Computed values

r²SCANh gives Pb2TmSbO6 (C2/c) an atomic volume of 14.0 Å3/atom.
GW (G₀W₀@r²SCAN) gives La3BiO7 (Cmcm) a calculated energy gap of 3.07 eV.
r²SCAN predicts that Cr6CN3 (P1) has a shear modulus of 123 GPa, a Young's modulus of 294 GPa, a lateral contraction ratio ν of 0.19, a calculated density of 6.22 g/cm³, a B of 157 GPa and a universal anisotropic index of 0.29.
GGA-PBEsol gives Co2Ni2AlSn (Pmc21) (in the unit cell of Co2Ni2SnSi) a DOS within ~0.4 eV of E_F of 0.938 states/eV per atom, an electron spin polarization in an energy window around E_F of -38.99 % and a maximum local spin moment of 0.779 μ_B.
r²SCAN+rVV10 shifted to the HSE06 gap gives Rb3Tb2HoTe6 (C2/m) (remark: 4f levels left out) a calculated offset of the absorption onset above the band gap of 0.95 eV, an absorption threshold for vertical transitions at α = 10 μm⁻¹ of 2.95 eV, a linear absorption coefficient (direct transitions, 589 nm) of 0.00 per μm and a maximum theoretical PV efficiency for a 0.5-micrometer-thick absorber (direct absorption only) of 3.7 %.
OFR2 gives Ni2TaPO7 (Cm) (remark: not the ground state) a maximum local spin moment of 1.654 μ_B.
r²SCAN predicts that La2Fe2Ge2C (C2/m) has a Fermi-level density of states of 0.13 per eV per atom.
AM05 gives TiVO4 (I-4m2) an atomic volume of 11.0 Å3/atom.
HSE06+D3(BJ) predicts that Sr2TeCl2 (P-3m1) has a CBM effective mass of 0.48 mₑ.
PET-MAD-S 1.6 (machine-learned potential) predicts that Sc2AgGa (Fm-3m) has an atomic volume of 19.3 Å3/atom.
GGA-PBEsol predicts that UAs (Pm-3m) has an atomic volume of 20.5 Å3/atom. In experiments on UAs (Fm-3m), the volume is 23.96 Å³/atom (diffraction).
r²SCAN predicts that TaV8W3 (P3m1) has a plasma frequency of 3.24 eV, a v_F,rms of 3.25 ×10⁵ m/s, a product of resistivity and mean free path of 16.1 ×10⁻¹⁶ Ω m², a minimum plasma frequency of 2.69 eV, a maximum plasma frequency of 3.48 eV and a product of resistivity and electron mean free path along the most favourable axis of 14.7 ×10⁻¹⁶ Ω m².
r²SCAN gives Na2ScSbS4 (P2/m) (remark: without LO-TO splitting) a highest phonon wavenumber at q = 0 (without LO–TO splitting) of 300 1/cm.
r²SCAN predicts that Ba6Ru3O14 (P3) has a calculated band gap of the insulating spin channel of 1.37 eV.
HSEsol predicts that orthorhombic VIr (remark: without LO-TO splitting) has a highest phonon wavenumber at q = 0 (without LO–TO splitting) of 400 1/cm.
r²SCAN+rVV10 with HSE06 band edges gives Fm-3m BaO(100) on I-42d CuGaSe2(101) a valence band lineup (film measured from the substrate) of -0.175 eV and a conduction band lineup (film measured from the substrate) of 1.69 eV.
r²SCAN+rVV10 predicts that the (0001) surface of K2AgHgAsSe (P-3m1) has a surface energy γ of 0.48 J/m2.
r²SCAN predicts that Na2HgPdF8 (P2/m) has an atomic volume of 14.5 Å3/atom.
r²SCAN gives a (110) slab of CuGe2 (Fm-3m) a workfunction of 4.71 eV.
HSE06+SOC gives electrons in NaCa4(BO3)3 (Ama2) a max. power factor/τ (T = 300 K) of 3.1 ×10¹⁰ W/(m K² s), a max. power factor/τ (T = 600 K) of 8.7 ×10¹⁰ W/(m K² s) and a max. power factor/τ (T = 900 K) of 15 ×10¹⁰ W/(m K² s).
r²SCAN+rVV10 gives a (10-11) slab of ordered HgTe0.8Se0.2 (R3m) (outermost layer a half layer of Hg, subsurface Te, Hg and Se) a workfunction of 4.18 eV.
r²SCAN+rVV10 predicts that SrLaTe2 (P-3m1) has a calculated band-gap energy (incl. SOC) of 0.00 eV.
rVV10 gives downeyite (selenium dioxide) (applied [110]–[001] shear of +1.5%) a lowest Γ-point phonon frequency excluding acoustic modes (imaginary reported as negative) of 26.84 1/cm.
r²SCAN with HSE06 band edges gives Sn on Ga's site in ZnInGaO4 (R3m) (in the growth that favours it most) (remark: further charges may be stable) a formation energy E_f of the defect with charge +1 for a Fermi level at the top of the valence band of -2.11 eV.
r²SCAN predicts that Mg2ZrRh2 (I4/mmm) has an atomic volume of 17.3 Å3/atom.
SOGGA predicts that MgTi2Cu3 (P4/mmm) has an atomic volume of 14.3 Å3/atom.
HSE03 predicts that NbMo (Fd-3m) (in the unit cell of VMo) has a DOS within ~0.2 eV of E_F of 0.501 states/eV per atom and an average electron speed at the Fermi level of 9.827 10⁵ m/s.
r²SCAN gives Hf23Ti8MoO64 (Cm) a ΔE_f of -3.59 eV/atom.
r²SCAN predicts that V4AlC2As (P-6m2) has a real part of the dielectric function at 633 nm of 3.7 and an Im(ε) at 633 nm of 20.
r²SCAN predicts that Y12AlSn3 (P4/mmm) (+2.25% shear strain between [110] and [001]) has a ⟨d_NN⟩ of 3.374 Å, a minimum first-shell coordination distance d_min of Y of 3.348 Å and a distance from Y to its farthest first-shell neighbor of 3.459 Å.
r²SCAN+rVV10 and r²SCAN gives BaLaCuTe3 (Cmcm) a Frohlich constant for electrons of 1.41, a conduction-band polaron binding energy of 24 meV, a polaron-renormalized electron effective mass of 0.75 mₑ, a hole Fröhlich parameter α_h of 1.37, a hole-polaron binding energy E_b of 23 meV and a h⁺ polaron eff. mass of 0.69 mₑ.
GGA-PBEsol predicts that antiperovskite Sr3NSb (Pm-3m) has a calculated energy gap of 0.15 eV. Measurements on it find a band gap of 1.15 eV (powder, diffuse reflectance).